crystal & symmetry & system & method & result & expt. \\
\hline
calcite calcium carbonate & R-3c, #167 & -1.5% uniaxial strain along [0001] & PBEsol & lowest ω_opt(Γ) (< 0 if imaginary) 94.58 cm-1; κl,avg (300 K) 3.089 W/m-K; basal-plane (⊥ c) lattice thermal conductivity at T = 300 K 3.067 W/m-K; c-axis phonon thermal conductivity κph at T = 300 K 3.133 W/m-K; mean phonon thermal conductivity κph at 300 K, excluding phonon-isotope scattering 3.098 W/m-K & unstrained CaCO3 (calcite, R-3c): thermal conductivity = 3.6 W/(m K), thermal conductivity = 4.646 W/(m K) (in the basal plane), thermal conductivity = 5.5 W/(m K) (along c, 273 K) \\
HLiRh & P4/mmm, #123 & - & r2SCAN & volume 9.2 Å³/atom & - \\
magnesium antimonate & P-31m, #162 & - & HSE06 & theoretical min. direct gap 4.33 eV & MgSb2O6 (P42/mnm): optical gap = 4.05 eV (the middle of three measurements from 3.86 to 4.3 eV, at an unstated temperature) \\
Ag2SnTe3 & Cmc21 & - & HSE06 & theoretical E_gap 0.00 eV & Ag2SnTe3 (phase not stated): band gap = 0.08 eV (electrical) \\
GeSi2 & P-3m1, #164 & -1% biaxial strain in the (0001) plane & r2SCAN & lowest ω_opt(Γ) (< 0 if imaginary) 77.02 cm-1 & - \\
BCoLi2O4 & I-4, #82 & - & r2SCAN+U & density 3.41 g/cm³; ΔE vs. competing phases 107 meV per atom & - \\
Co2MnO6W & R3, #146 & - & r2SCAN+U & theoretical min. direct gap 2.10 eV & - \\
As2NaRh2 & I4/mmm, #139 & - & r2SCAN+rVV10 & density 6.71 g/cm³; atomization energy per atom 4.37 eV/atom; density of states at the Fermi energy 0.298 per eV per atom & - \\
AlO5SrTa & C2/c, #15 & - & DD-r2SCANH with spin-orbit coupling & lowest direct band-to-band transition energy minus band gap in DD-r2SCANH 0.09 eV & - \\
Sr2MnSi3 & Pnnm & - & PBE & largest local magnetic moment (spin contribution) 3.650 Bohr magnetons & - \\
tI32-BaGe3 & - & - & r2SCAN & volume 24.6 Å³/atom & - \\
BeSiTe4Tl2 & I-42m, #121 & - & r2SCAN & electronic part of the relative permittivity (εel) 10.97 & - \\